Calculated properties

Compound & Symmetry & Case & Method & Result & measured \\
\hline
Y$_6$SbO$_{12}$ & R$\bar{3}$, No. 148 & - & r²SCAN & lowest zone-centre optic mode frequency (negative when imaginary) 126.8 cm⁻¹ & - \\
CdMgZnSSe$_2$ & Cc, No. 9 & uniaxially strained by +1.5% along [010] & GGA-PBEsol & lowest zone-centre optic mode frequency (negative when imaginary) 45.68 cm⁻¹; mean clamped-ion dielectric constant 6.074; isotropically averaged refractive index n(λ → ∞) 2.465 & - \\
Lu$_3$O$_8$ & P$\bar{6}$2m, No. 189 & constrained to the U$_3$O$_8$ lattice & SevenNet-0 (machine-learned potential) & lowest zone-centre optic mode frequency (negative when imaginary) -135.5 cm⁻¹ & - \\
TaCr$_2$Mn & F$\bar{4}$3m, No. 216 & - & optB88-vdW & lowest zone-centre optic mode frequency (negative when imaginary) 204.3 cm⁻¹ & - \\
Ru2CoAl4 & R-3m & - & HSE06 & lowest zone-centre optic mode frequency (negative when imaginary) 115.6 cm⁻¹ & - \\
B$_4$N$_3$P & Pm, No. 6 & - & r²SCAN & lowest zone-centre optic mode frequency (negative when imaginary) 285.7 cm⁻¹ & - \\
L12 NbCo$_3$ & - & - & r²SCAN & lowest zone-centre optic mode frequency (negative when imaginary) 197.0 cm⁻¹ & - \\
SrHOI & P63mc & -3% biaxial strain in the (0001) plane & r²SCAN & lowest zone-centre optic mode frequency (negative when imaginary) 31.64 cm⁻¹; mean clamped-ion dielectric constant 3.359; isotropically averaged refractive index n(λ → ∞) 1.833; linear birefringence (e-ray index minus o-ray index) -0.013 & - \\
NaGaAs & C2/m & -1% biaxial strain in the (001) plane & HSE06 & lowest zone-centre optic mode frequency (negative when imaginary) 82.17 cm⁻¹ & - \\
NaBiSTe & R3m & - & optPBE-vdW & lowest zone-centre optic mode frequency (negative when imaginary) 69.28 cm⁻¹ & - \\
InGaBAlP$_4$ & Pm, No. 6 & uniaxially strained by -1.2% along [001] & GGA-PBEsol & lowest zone-centre optic mode frequency (negative when imaginary) 57.93 cm⁻¹ & - \\
chalcopyrite ZnGeAs$_2$ & - & - & GGA-PBEsol & lowest zone-centre optic mode frequency (negative when imaginary) 66.44 cm⁻¹; isotropic average of the lattice thermal conductivity tensor at 300 K 17.43 W m⁻¹ K⁻¹; phonon thermal conductivity perpendicular to the c-axis at 300 K 16.98 W m⁻¹ K⁻¹; lattice thermal conductivity parallel to c (300 K) 18.34 W m⁻¹ K⁻¹; Tr(κ$_L$)/3 at 300 K with zero isotopic mass variance 17.89 W m⁻¹ K⁻¹ & thermal conductivity = 0.11 W/(cm K) (300 K), thermal conductivity = 0.114 W/(cm K) (chalcopyrite), thermal conductivity = 11 W/(m K) (300 K) \\
Co$_2$B & C2/m, No. 12 & - & SevenNet-0 (machine-learned potential) & lowest zone-centre optic mode frequency (negative when imaginary) 203.3 cm⁻¹ & - \\
RbIF$_6$ & R$\bar{3}$, No. 148 & - & r²SCAN & lowest zone-centre optic mode frequency (negative when imaginary) -86.65 cm⁻¹; mean clamped-ion dielectric constant 2.352; isotropically averaged refractive index n(λ → ∞) 1.534; linear birefringence (e-ray index minus o-ray index) 0.027 & - \\
TiSnS$_2$Se$_2$ & P$\bar{3}$m1, No. 164 & - & HSE06+D3(BJ) & lowest zone-centre optic mode frequency (negative when imaginary) 32.91 cm⁻¹ & - \\
Ba$_2$P$_2$O$_7$ & C2/m, No. 12 & constrained to the Sr$_2$P$_2$O$_7$ lattice & GGA-PBEsol & lowest zone-centre optic mode frequency (negative when imaginary) -96.40 cm⁻¹; mean clamped-ion dielectric constant 3.042; isotropically averaged refractive index n(λ → ∞) 1.744 & - \\
InAlAsSb & P222$_1$, No. 17 & - & LDA & lowest zone-centre optic mode frequency (negative when imaginary) 44.10 cm⁻¹ & - \\
TaRu$_5$Si$_4$ & P4/mmm, No. 123 & (110) plane strained biaxially by -1.5% & GGA-PBEsol & lowest zone-centre optic mode frequency (negative when imaginary) 40.66 cm⁻¹ & - \\
K2O & Pnma & - & MACE-MPA-0 (machine-learned potential) & lowest zone-centre optic mode frequency (negative when imaginary) 53.33 cm⁻¹ & - \\
Li$_4$NCl & R$\bar{3}$m, No. 166 & under biaxial strain of +3% in the (10$\bar{1}$0) plane, other dimensions fixed & GGA-PBEsol & lowest zone-centre optic mode frequency (negative when imaginary) 116.2 cm⁻¹; mean clamped-ion dielectric constant 4.082; isotropically averaged refractive index n(λ → ∞) 2.020 & - \\
PtS2Cl2 & C2/m & +2.4% uniaxial strain along [010], other dimensions held & rVV10 & lowest zone-centre optic mode frequency (negative when imaginary) 93.91 cm⁻¹ & - \\
LiBaP & P-6m2 & - & rev-vdW-DF2 & lowest zone-centre optic mode frequency (negative when imaginary) 113.3 cm⁻¹ & - \\
BiSbSTe$_2$ & Cm, No. 8 & under uniaxial strain of +2% in the [010] direction, other dimensions fixed & rVV10 & lowest zone-centre optic mode frequency (negative when imaginary) -41.13 cm⁻¹ & - \\
Ta$_2$NbCN$_2$ & Pm, No. 6 & strained +4.5% in shear between [100] and [010] & GGA-PBEsol & lowest zone-centre optic mode frequency (negative when imaginary) 128.3 cm⁻¹ & - \\